[r2SCAN meta-GGA] Ag9Au2Sb [P4/mmm]: convex hull distance ΔE_hull = 24 meV/atom, atomization energy per atom = 2.95 eV per atom, density of states at the Fermi level = 0.29 per eV per atom, bare Sommerfeld coefficient = 8.2 mJ/(mol K²), density ρ = 11.44 g cm⁻³, E_form (SOC) = -0.014 eV per atom
[r2SCAN meta-GGA] CoSi2Y [Cmcm]: isochoric molar heat capacity at 50 K = 16.8 J/(mol K), isochoric molar heat capacity at 100 K = 46.8 J/(mol K), isochoric molar heat capacity at 200 K = 78.0 J/(mol K), isochoric molar heat capacity at 298 K = 88.8 J/(mol K), isochoric molar heat capacity at 600 K = 96.8 J/(mol K), isochoric molar heat capacity at 1000 K = 98.8 J/(mol K)
[PBEsol+DMFT at 600 K with a fixed double counting] 2H-NbSe2 [P63/mmc]: magnetic-ion contribution to the states at the poorer edge of the DMFT gap (0 if there is no gap or a wide band sets it) = 0.00 %, electronic heat capacity coefficient by DMFT = 8.52 mJ/(mol K²) [experimental value: Sommerfeld coefficient = 19.08 mJ/(mol K²) (from 0.6 to 10 K, by relaxation calorimetry, on a single crystal)]
[r2SCAN+rVV10] Ag5Se2Te [I4/mmm]: convex hull distance ΔE_hull = 80 meV/atom, atomization energy per atom = 3.00 eV per atom, density of states at the Fermi level = 0.51 per eV per atom, bare Sommerfeld coefficient = 9.68 mJ/(mol K²), density ρ = 8.30 g cm⁻³, E_form (SOC) = -0.027 eV per atom
[PBEsol+DMFT] NbPt4 [I4/m]: electronic heat capacity coefficient = 13.240 mJ/(mol K²)
[PBEsol+DMFT] Pt3Co3Ni4 [P3m1]: electronic heat capacity coefficient = 123.9 mJ/(mol K²)
[r2SCAN meta-GGA] LaRh3 [R-3m]: phonon entropy S_ph(50 K) = 22.8 J/(mol K), phonon entropy S_ph(100 K) = 63.6 J/(mol K), phonon entropy S_ph(200 K) = 122.0 J/(mol K), phonon entropy S_ph(298 K) = 160.0 J/(mol K), phonon entropy S_ph(600 K) = 228.4 J/(mol K), phonon entropy S_ph(1000 K) = 278.8 J/(mol K)
[PBEsol+DMFT] S2V [R3m], -1.2% [1-100] uniaxial strain: electronic heat capacity coefficient = 10.971 mJ/(mol K²)
[PET-OMAD-S (machine-learned potential)] NbW [Cmmm]: lowest optical phonon frequency at Γ (imaginary shown as negative) = 144.9 cm-1, linear CTE α_avg (300 K) = 5.972 ppm/K, heat-capacity-weighted average of the mode Grüneisen parameters at 300 K = 1.629, constant-pressure heat capacity (Cp) at 300 K = 47.76 J/(mol K), S_298.15 = 66.94 J/(mol K)
[r2SCAN meta-GGA] CrMnSe4V [Cm]: convex hull distance ΔE_hull = 61 meV/atom, atomization energy per atom = 3.95 eV per atom, density of states at the Fermi level = 0.34 per eV per atom, bare Sommerfeld coefficient = 5.67 mJ/(mol K²), density ρ = 5.55 g cm⁻³
[PBEsol+DMFT] BaO3V [R-3m]: electronic heat capacity coefficient = 8.850 mJ/(mol K²)
[r2SCAN+rVV10] amorphous Hf51Zr29Lu12Ti8 oxide (remark: a learned potential made the glass): vibrational entropy at 300 K = 2.38 k_B per atom, zero-point vibrational energy = 67.7 meV/atom
[r2SCAN+rVV10] CrNbTe4 [P2/m]: convex hull distance ΔE_hull = 50 meV/atom, atomization energy per atom = 3.85 eV per atom, density of states at the Fermi level = 0.23 per eV per atom, bare Sommerfeld coefficient = 3.24 mJ/(mol K²), density ρ = 6.60 g cm⁻³, E_form (SOC) = -0.423 eV per atom
[r2SCAN+rVV10] EuK2P2S7 [C2]: convex hull distance ΔE_hull = 13 meV/atom, atomization energy per atom = 3.85 eV per atom, density of states at the Fermi level = 0.34 per eV per atom, bare Sommerfeld coefficient = 9.6 mJ/(mol K²), density ρ = 2.74 g cm⁻³
[PBEsol+DMFT] FeIr3 [Pm-3m], +2.25% [110] uniaxial strain: electronic heat capacity coefficient = 16.384 mJ/(mol K²)
[r2SCAN meta-GGA] HfZrPd2Au2In2 [P-4m2]: convex hull distance ΔE_hull = 68 meV/atom, atomization energy per atom = 4.61 eV per atom, density of states at the Fermi level = 0.40 per eV per atom, bare Sommerfeld coefficient = 7.44 mJ/(mol K²), density ρ = 12.45 g cm⁻³, E_form (SOC) = -0.630 eV per atom